Calculated properties

At the SCAN+rVV10 level, CoSn$_2$ (cobalt distannide) (I4/mcm) shows a V/N of 17.7 Å^3/atom. Measurements on it find a volume of 18.42 Å³/atom (diffraction).
According to optB88-vdW, rocksalt strontium monosulfide has a V/N of 27.5 Å^3/atom. As measured, it has a volume of 27.27 Å³/atom (diffraction).
According to r2SCAN meta-GGA, BaZnAlF7 (P21/c) has a V/N of 12.7 Å^3/atom.
According to HSE06 hybrid DFT, Na$_2$YAsO$_4$ (P2/m) has a V/N of 12.9 Å^3/atom.
According to r2SCAN meta-GGA, BaGeF (R-3m) has a V/N of 24.0 Å^3/atom.
At the DFT (PBEsol) level, Cr$_4$ZrN$_5$ (I4/m) shows a V/N of 9.2 Å^3/atom.
At the MACE-MPA-0 (machine-learned potential) level, CrTi$_2$HfC$_2$N$_2$ (Cm) (m/n superlattice, m = 4, n = 4) shows a V/N of 10.1 Å^3/atom.
According to r2SCAN+rVV10, K$_3$SbTe$_3$ (P2$_1$3) has a V/N of 39.1 Å^3/atom. Experiment gives it a volume of 40.09 Å³/atom (diffraction).
At the r2SCAN meta-GGA level, HfNi$_2$Si$_2$ (I4/mmm) (uniaxial strain ∥ [110]: -1%) shows a V/N of 13.3 Å^3/atom.
According to r2SCAN meta-GGA, Zr$_4$PtCu (Cmmm) has a V/N of 19.8 Å^3/atom.
According to r2SCAN meta-GGA, Ag4AuZn8 (Pmm2) has a V/N of 15.6 Å^3/atom.
At the r2SCAN meta-GGA level, Rb2NbO3F (I4mm) shows a V/N of 16.6 Å^3/atom.
According to DFT (PBEsol), α-PbO2-type tin(IV) oxide (Pbcn) has a V/N of 11.9 Å^3/atom. Measurements on SnO2 (P42/mnm) find a volume of 11.92 Å³/atom (diffraction).
According to DFT-LDA, Pb7Bi3O2 (I4/mmm) has a V/N of 26.7 Å^3/atom.
According to HSE06 hybrid DFT, AgCuAl$_2$Te$_4$ (I-42m) has a V/N of 29.1 Å^3/atom.
According to r2SCAN+rVV10, Ag$_5$Te$_6$ (C2/m) has a V/N of 25.9 Å^3/atom.
At the HSE06 hybrid DFT level, SrRu2GeAs (I4mm) shows a V/N of 19.0 Å^3/atom.
At the r2SCAN+U level, VPO$_4$·H$_2$O (C2/c) shows a V/N of 9.7 Å^3/atom.
At the PET-OMATPES (a learned potential that was trained on r2SCAN), at its own relaxed structure and not DFT's level, ScCl$_3$ (scandium trichloride) (R-3) shows a V/N of 27.6 Å^3/atom. In the lab, it shows a volume of 26.11 Å³/atom (293 K, diffraction).
According to DFT (PBEsol), RbKAuAs (Amm2) has a V/N of 30.4 Å^3/atom.
At the DFT (PBEsol) level, Cs$_2$PdF$_6$ (Fm-3m) shows a V/N of 19.9 Å^3/atom. When it is measured, the volume is 20.25 Å³/atom (diffraction).
According to r2SCAN meta-GGA, In$_2$Ga$_3$O$_6$N (Imm2) has a V/N of 12.8 Å^3/atom.
At the r2SCAN+U level, Na$_2$LiCeBr$_6$ (P2$_1$/c) shows a V/N of 29.2 Å^3/atom.
At the PET-OMat-S (machine-learned potential) level, Fe$_2$ZnGa (I4/mmm) shows a V/N of 12.9 Å^3/atom.
According to r2SCAN meta-GGA, Ag$_2$HgZnBr$_4$ (I-42m) has a V/N of 30.5 Å^3/atom.
According to r2SCAN+rVV10, SrAcGaS$_4$ (P2$_1$/m) has a V/N of 25.1 Å^3/atom.
At the DFT (PBEsol) level, Zn$_2$Hg$_2$SSe$_3$ (P3m1) shows a V/N of 24.7 Å^3/atom.
At the Stillinger-Weber (force field) level, Cd$_2$Hg$_2$ZnSe$_5$ (Cm) (-0.75% equibiaxial strain in (001)) shows a V/N of 26.6 Å^3/atom.
At the r2SCAN meta-GGA level, Cd$_3$ZnS$_2$Te$_2$ (P3m1) (P = 3 GPa) shows a V/N of 27.0 Å^3/atom.
At the r2SCAN meta-GGA level, Al$_2$O$_3$ (aluminum(III) oxide) (Pbca) shows a V/N of 8.4 Å^3/atom. In the lab, Al2O3 (R-3c) shows a volume of 8.47 Å³/atom (diffraction).
According to r2SCAN meta-GGA, MgPb3S4 (C2/m) (+1% biaxial strain in the (001) plane) has a V/N of 24.8 Å^3/atom.
According to r2SCAN meta-GGA, Ti2MoSi2 (P4/mbm) has a V/N of 14.7 Å^3/atom.